Simulation summary

HSE06 + spin-orbit coupling gives Ba₃ZnON₂ in #123 an intrinsic a-axis thermopower at 900 K of 93 μV/K, a c-axis Seebeck coefficient αc (undoped, T = 600 K) of -916 μV/K and a c-axis Seebeck coefficient αc (undoped, T = 900 K) of -692 μV/K.

r²SCAN + spin-orbit coupling gives LiBiCu₂O₄ in #129 a copper orbital moment m_orb for S ∥ c of 0.056 μB, an oxygen orbital moment m_orb for S ∥ c of -0.005 μB, a mL(Cu) with spins along the a direction of 0.034 μB and a mL(O) with spins along the a direction of -0.003 μB.

PBEsol gives Rb₂CaMgSb₂ in #115 a bulk modulus of 21 GPa.

r²SCAN+U gives K₂NaMnO₄ in #70 a hole effective mass along c of 9.0 m_0 and a mh* along a of 21 m_0.

r2SCAN predicts that La2Ir3Ge in R-3m has a R at λ = 450 nm of 52 %, a R at λ = 550 nm of 53 %, a R at λ = 633 nm of 55 % and a R at λ = 650 nm of 56 %.

r²SCAN+rVV10 predicts that ZnAlSbTe in R3m has an average on-site IFC (Zn) of 84 N/m, an average on-site IFC (Al) of 138 N/m, an average on-site IFC (Sb) of 153 N/m and an average on-site IFC (Te) of 120 N/m.

r2SCAN predicts that BaCa₂PtO₅ in #71 has a me* (DOS) of 1.1 m_0, an effective density of states for electrons at room temperature of 2.7e+19 cm⁻³, an energy distance from the lowest conduction band to the next of 2.21 eV, a hole effective mass mh* of 1.5 m_0, a density-of-states mass md* for holes of 4.2 m_0 and a hole effective density of states (Nv) at room temperature of 2.1e+20 cm⁻³.

r2SCAN gives rock salt scandium antimonide a bulk modulus of 71 GPa. Experimentally, it has a bulk modulus of 58 GPa (powder, synchrotron X-ray diffraction under pressure).

r²SCAN+rVV10 shifted to the HSE06 gap predicts that C₁₆H₁₂N₃O₄Re in #2 has a RI at 589 nm (vibration direction 52° from b) of 1.87, a RI at 589 nm (27° from the c axis) of 1.94 and a real part of the refractive index at 589 nm with the electric field 29° off the a axis of 1.98.

r²SCAN+rVV10 with HSE06 band edges gives V_Se in ordered SiSe₁.₅S₀.₅ in #8 (on the 2a site, fractional coordinates 0.12, 0, 0.35) an emission bandwidth at room temperature for hole capture by a center of charge -1 of 0.39 eV.

r2SCAN predicts that Pa₂ZnAl₃ in #194 has a L* (CIELAB colour) of 81, a CIELAB a* of 2, a colour coordinate b* of 2 and a CIE 1976 a,b chroma of 3.

vdW-DF3-opt2 predicts that Sn₃Sb₄ in #166 has a mass per unit volume of 6.69 g/cm^3 and a total DOS at the Fermi energy of 0.35 per eV per atom.

LDA predicts that KNa₂H₃ in #71 has a lowest zone-center optical phonon frequency (negative if imaginary) of 48.52 cm-1.

r2SCAN gives η-MgZn₂ a G-modulus of 42.4 GPa, a Young's modulus of 107 GPa, a Poisson's ratio σ of 0.26, a mass per unit volume of 5.36 g/cm^3, a bulk modulus (K) of 75.6 GPa and a universal anisotropic index of 0.16. As measured, MgZn2 (P63/mmc) has a shear modulus of 32.6 GPa (single crystal, Hill average of measured single-crystal elastic constants), a Young's modulus of 68.65 GPa (hexagonal Laves, polycrystal), a Poisson's ratio of 0.27 (single crystal, from measured single-crystal elastic constants) and a bulk modulus of 60.2 GPa (single crystal, Hill average of measured single-crystal elastic constants). As measured, MgZn2 (η', distorted Ni2In (B8_2) type, P21/m) has a density of 4.34 g/cm³ (density from lattice constants, precipitate in Al-Zn-Mg alloy, electron diffraction).

r2SCAN gives La₃BS₆ in #36 a B/G ratio of 2.63, a longitudinal sound velocity vL of 4.74 km s⁻¹, a transverse elastic wave velocity vt of 2.38 km s⁻¹, an average sound velocity of 2.67 km s⁻¹, a Debye temperature (ΘD) of 273 K and a minimum lattice thermal conductivity κ_min of 0.62 W/m·K.

r2SCAN predicts that Ba₂Al₇Sn in #115 has a density of electronic states g(E) within roughly 0.2 eV on either side of the Fermi level of 0.231 states/eV per atom.

r2SCAN gives YFeIr in P4122 a magnetic moment of 0.88 μB per atom.

HSE06 gives IrCo₂Cu₂Al in #44 (remark: doubtful: it includes the strain energy of another functional's geometry) a formation energy per atom of -0.13 eV per atom.

HSE06+D3 predicts that Bi₂Sn₂TeS₄ in #164 has a computed Eg^dir of 0.96 eV, a mass per unit volume of 6.59 g/cm^3 and a signed distance to the hull of all other phases (positive above) of 82 meV/atom.

r2SCAN gives In5S8 in F-43m a R at λ = 450 nm of 21 %, a R at λ = 550 nm of 20 %, a R at λ = 633 nm of 18 % and a R at λ = 650 nm of 18 %.

r2SCAN gives the (121) Ti₄CN₃ surface in #13 (Ti₄CN₃ termination above Ti₄CN₃) a mean in-plane tensile surface stress of 4.1 N/m.

r²SCAN+rVV10 shifted to the HSE06 gap predicts that K₂MnTiS₄ in #70 has a refractive index along the a axis at 589 nm of 2.39, a refractive index along the b axis at 589 nm of 2.17 and a refractive index along the c axis at 589 nm of 2.15.

HSE06 predicts that Fe_Si in La₂Si₂O₇ glass (remark: this method failed its lab check; a learned potential made the glass) has a SD of the (0/-1) level above EV over sites of 0.42 eV, a SD of the (-1/-2) level above EV over sites of 0.23 eV and a SD of the (-2/-3) level above EV over sites of 0.47 eV.

r2SCAN predicts that Mg₈Pt₄B in #227 has a G-modulus of 38 GPa and a Young's modulus of 100 GPa.

r2SCAN predicts that BaGa₂O₃S in #44 has a bulk modulus of 70 GPa.

HSE06 predicts that V2WMo in Fm-3m has a computed band gap of 0.00 eV.

r²SCAN+rVV10 gives V₆Sn₂O in #225 a formation energy per atom of -0.50 eV per atom.

r2SCAN gives Sr₆Zn₅Ga in #65 a G-modulus of 20.2 GPa, a Young's modulus of 49.2 GPa, a Poisson's ratio σ of 0.22, a mass per unit volume of 4.35 g/cm^3, a bulk modulus (K) of 28.9 GPa and a universal anisotropic index of 0.25.

HSE06 gives YCmZr₂O₇ in #74 a computed band gap of 4.08 eV.

r²SCAN+rVV10 gives Y8PtS3 in P63mc a total spin magnetic moment with spin-orbit coupling of 0.33 μB per formula unit.

optB88-vdW predicts that Hf₂TiSSe₅ in #8 (under an applied pressure of 6 GPa) has a computed band gap of 0.00 eV.

r²SCAN+rVV10 predicts that an Au(110)/Te₂O₅(100) stack, lattice match 4 has a shortest distance across the interface of 2.07 Å and an interface dipole of -2.30 eV.